Calculated properties

formula, symmetry, case, functional, remark, result, observed
YOF(0001) (R-3m) on a SnSe2(0001) (P-3m1) substrate, -, -, r²SCAN+rVV10 with HSE06 band edges, -, ΔEv (film relative to the substrate) -0.775 eV; ΔEc (film relative to the substrate) 4.62 eV, -
Fe6O7F5, C2, -, r²SCAN+U, -, mean Fe on-site force constant 279 N/m; mean O on-site force constant 217 N/m; mean F on-site force constant 110 N/m, -
CoNi2Sb, P4/mmm, -, r2SCAN, -, N(EF) with SOC 0.33 per eV per atom, -
beta-silicon carbide, -, B substitutional on Si neighboring a B substitutional on Si (BSi–BSi), HSE06, -, (0/-1) acceptor level above the valence band 1.04 eV; (0/-1) acceptor level below the conduction band 1.18 eV; (-1/-2) double acceptor level above the valence band 1.20 eV; (-1/-2) double acceptor level below the conduction band 1.03 eV, -
Mg(OH)2 on In2Se3-oct, -, -, r²SCAN+rVV10 with HSE06 band edges, "unreliable, as it has next to no gap; this method failed a lab check: barrier for holes", ΔEv (bottom layer relative to the top layer) -0.132 eV, -
IrCo, Pmmn, -, r2SCAN, -, B0 279 GPa, -
Pd2USi2, I4/mmm, +1.2% biaxial strain in the (001) plane, MACE-MPA-0 (machine-learned potential), -, volume per atom 17.3 Å³/atom, unstrained Pd2USi2 (I4/mmm): volume 17.67 Å³/atom (diffraction)
Ti2SeS3 (0 0 1) surface, C2/m, -, r²SCAN+rVV10, -, vacuum work function 5.80 eV, -
Mo3Al2Fe2Na2O16, R3m, -, r²SCAN+U, -, max. atomic moment 3.83 Bohr magnetons; magnetisation μ0M 0.00 T; energetic preference for ferromagnetism over the lowest-lying alternative ordering -232.9 meV per magnetic atom, -
Al2Se3 (aluminum selenide), Cc, "Al on the Se site (AlSe), site 4a at 0.15 0.25 0.89", r²SCAN+rVV10 with HSE06 band edges, further charges may be stable, number of unpaired electrons (q = +3) 0.00; number of unpaired electrons (q = +2) 1; number of unpaired electrons (q = +1) 0.00; number of unpaired electrons (q = 0) 1; number of unpaired electrons (q = -1) 0.00, -
spinel ZnGa2O4, Fd-3m, "(111) surface, ending in half a plane of Ga over Zn, from the bulk band edges", HSE06, -, CBM depth below vacuum 1.63 eV, -
C8H7BrO2, P2_1, -, r²SCAN+rVV10, -, me*[010] 1.9 m_e; electron effective mass along a 3.0 m_e, -
TiHf2O6, P4_2/mnm, -, r²SCAN+U, -, E_form -3.65 eV/atom, -
CdSe(110) (F-43m) on a CuAlTe2(110) (I-42d) substrate, -, -, HSE06, -, ΔEv (film relative to the substrate) -1.04 eV, -
YAlSi, P4/nmm, -, r2SCAN, -, "density of states N(E) averaged over approximately EF ± 0.2 eV 0.463 states/eV per atom; ħω_p (directional average) 3.851 eV; bare in-plane plasma frequency ωp,ab 3.854 eV; Drude plasma energy ħω_p along the c axis 3.844 eV; direction-averaged ρλ 16.56 10⁻¹⁶ Ω m²; basal-plane ρλ 16.73 10⁻¹⁶ Ω m²", -
Ti2SSeTe2, R3m, on the lattice of Mo2SSeTe2, rVV10, -, calculated energy band gap 0.00 eV, -